First-principles data

Formula	Symmetry	Case	Functional	Remark	Result	lab value
cubic In8SbAs7	F-43m	-	r2SCAN+rVV10	-	optical dielectric constant (real part, 633 nm) 18; imaginary permittivity ε″ at 633 nm 7.7	-
Ba2ScInS5	Cmc21	holes	r2SCAN + spin-orbit coupling	-	peak thermoelectric power factor per relaxation time at 300 K 6.5 ×10¹⁰ W/(m K² s); peak thermoelectric power factor per relaxation time at 600 K 16 ×10¹⁰ W/(m K² s); peak thermoelectric power factor per relaxation time at 900 K 24 ×10¹⁰ W/(m K² s)	-
tetragonal Li2TlAsS4	I-42m	under biaxial strain of +1.5% in the (100) plane	LDA	-	onset of the high-absorption region (α ≥ 10/μm) 2.446 eV; R at 589 nm 26.94 %; index of refraction at 589 nm 3.127; imaginary refractive index (589 nm) 0.299; index of refraction at 193 nm 1.644; imaginary refractive index (193 nm) 2.026	-
monoclinic CuNBr	P21/c	-	r2SCAN+rVV10	-	CBM effective mass 1.10 m_e	-
MnBrF	P21/m	-	r2SCAN + spin-orbit coupling	-	MCA constant 0.25 MJ/m³; magnetocrystalline anisotropy energy 0.097 meV per magnetic atom	-
hexagonal Pd6GeAs2	P-62m	-	r2SCAN	metallic, and in good metals electrons carry most of the heat	B/G 4.98; compressional wave velocity 4.43 km s⁻¹; v_t 1.76 km s⁻¹; Debye velocity 2.00 km s⁻¹; Debye temperature θ_D 239 K; κ_min 0.72 W/mK	-
60.9La2O3–13Al2O3–17.4ZrO2–8.7HfO2 glass (mol%)	-	-	r2SCAN+rVV10	a learned potential made the glass; this method failed its lab check; its conductivities tend to be low	Allen-Feldman thermal conductivity at 300 K 0.750 W/mK; thermal diffusivity α at 300 K 0.345 mm²/s	-
rhombohedral PtCo3Ga4	R3	spin polarisation off	SOGGA	doubtful: it includes the strain energy of another functional's geometry	relative energy (reference: run with ferromagnetic initial moments) -11.80 meV per Co atom	-
delafossite copper indium oxide	-	-	r2SCAN+D3	-	average volume per atom 13.5 Å^3/atom	volume 13.60 Å³/atom (diffraction)
PdAuIn	Imma	-	BLYP	-	density of states N(E) averaged over approximately E_F ± 0.2 eV 0.205 states/eV per atom	-
cubic KScHfTiO6	F-43m	-	MACE-MPA-0 (machine-learned potential)	without LO-TO splitting	maximum zone-center phonon frequency (no LO-TO splitting) 882 cm⁻¹	-
orthorhombic magnesium metastannate	Ibca	-	HSE06	or more	min[E_CB2(k) − E_CB1(k)] for k near the CBM (HSE06) 3 eV	-
orthorhombic LiZn2O2F	Cmc21	-	r2SCAN	-	crystallographic density D_x 4.51 g/cm³; energy above the convex hull of competing phases 124 meV atom⁻¹; atomisation energy per atom 3.85 eV per atom	-
orthorhombic Zr5Ru6Zn	Immm	-	r2SCAN	-	principal EFG component V_zz at the Zn site -0.18 ×10²¹ V/m²; η_Q(Zn) 0.38; modulus of the zinc nuclear quadrupole coupling e²Qq/h 0.546 MHz; maximum zinc nuclear quadrupole resonance (NQR) frequency 0.159 MHz	-
Na4Er3TmSe8	R-3m	-	r2SCAN+rVV10	-	E_hull 0.0 meV atom⁻¹; crystallographic density D_x 5.91 g/cm³	-
cubic LaScMg4	F-43m	-	r2SCAN	-	Im ε_inter at ħω = 3 eV 8.2; Im ε_inter at ħω = 5 eV 5.5	-
trigonal Sm2O2(CN2)	P-3m1	vacant O site (Va_{O})	r2SCAN with HSE06 band edges	further charges may be stable	N_unpaired (q = +2) 0.00; N_unpaired (q = +1) 1; N_unpaired (q = 0) 0.00; N_unpaired (q = -1) 1	-
In0.375Al0.375Ga0.25P/In0.125Ga0.875P0.6875Sb0.3125 on GaAs(001)	-	-	HSE06 + spin-orbit coupling	-	CBM of In0.125Ga0.875P0.6875Sb0.3125 relative to In0.375Al0.375Ga0.25P 0.182 eV; VBM of In0.375Al0.375Ga0.25P relative to In0.125Ga0.875P0.6875Sb0.3125 -0.861 eV; computed band gap E_g of In0.375Al0.375Ga0.25P 2.108 eV; computed band gap E_g of In0.125Ga0.875P0.6875Sb0.3125 1.429 eV	-
rhombohedral Y2TeS	R3m	-	LDA	-	Fermi velocity averaged over the Fermi surface 3.098 10⁵ m/s	-
CdZnSe2	P3m1	interstitial Se	r2SCAN+rVV10 with HSE06 band edges	-	emission linewidth at 300 K for electron capture by the +1 charge state 0.30 eV	-
rhombohedral BaSrBiSbO6	R3	-	r2SCAN	-	dE_g/dP 22.3 meV/GPa; computed bandgap volume deformation potential α_V -2.87 eV; computed hydrostatic deformation potential of the lowest direct gap (dE/d ln V) -4.03 eV; bulk modulus under hydrostatic loading 129 GPa	-
monoclinic SrCa5O6	C2/m	-	r2SCAN	-	computed VBM–CBM gap 4.10 eV	-
orthorhombic Ti4PbSn	Amm2	-	r2SCAN	-	density of states N(E) averaged over approximately E_F ± 0.4 eV 0.848 states/eV per atom	-
orthorhombic ScAlGe	Cmcm	-	r2SCAN	-	ρ × λ (worst axis) 25.3 ×10⁻¹⁶ Ω m²	-